| Crystal | Symmetry | Case | lab value | Theory | Phonon thermal conductivity [W m-1 K-1] | κ_L (isotopically pure) [W m-1 K-1] | Polycrystalline lattice thermal conductivity (100 nm grain size) [W m-1 K-1] | Phononic thermal diffusivity [mm²/s] | Heat capacity at constant volume (C_v) [MJ/(m³ K)] | Heat-capacity-weighted anharmonic phonon linewidth as a percentage of frequency |
|---|---|---|---|---|---|---|---|---|---|---|
| scandia | R-3c, #167 | calculated at 300 K | Sc2O3 (Ia-3): thermal conductivity 17 W/(m K) (polycrystal, 300 K) | r²SCAN | 16 | 16 | 9.3 | 5.7 | 2.71 | 1.4 |
| Cs2SnSe3 | C2/m, #12 | calculated at 300 K | - | r2SCAN+rVV10 | 0.36 | 0.36 | 0.34 | 0.35 | 1.02 | 6.6 |